Simulation summary

[r2SCAN] LiYSi (P-62m): compression modulus = 65 GPa
[PBEsol] tetragonal ZrVSi2 (P4/mmm): compression modulus = 126 GPa
[r2SCAN] hexagonal ThRu3B2 (P6/mmm), spin polarization neglected: compression modulus = 243 GPa
[r²SCAN+rVV10] tetragonal TeO2 (tellurium dioxide) (P-421m): compression modulus = 42 GPa [experiment: TeO2 (paratellurite, P41212): bulk modulus = 43.7 GPa (298 K, adiabatic)]
[PBEsol] matlockite PbFCl: compression modulus = 58 GPa
[PET-OMat-S (machine-learned potential)] tetragonal NiRhAl2 (P4/mmm): compression modulus = 172 GPa
[PBEsol] antifluorite magnesium silicide, uniaxial strain ∥ [111]: +0.8%: compression modulus = 55 GPa [experiment: unstrained Mg2Si (Fm-3m): bulk modulus = 55 GPa]
[PBEsol] zhangpeishanite (BaFCl), at 3 GPa: compression modulus = 62 GPa [experiment: BaFCl (P4/nmm) at ambient pressure: bulk modulus = 62 GPa]
[r2SCAN] hexagonal Ni3Sn: compression modulus = 187 GPa
[r2SCAN] hexagonal TlNi2SbTe2 (P63/mmc), spin polarization neglected: compression modulus = 49 GPa
[r2SCAN] tetragonal VRe2Ga (P4/mmm), spin polarization neglected: compression modulus = 273 GPa
[r2SCAN] Mo4Ni3Al5B4 (Pmmm): compression modulus = 215 GPa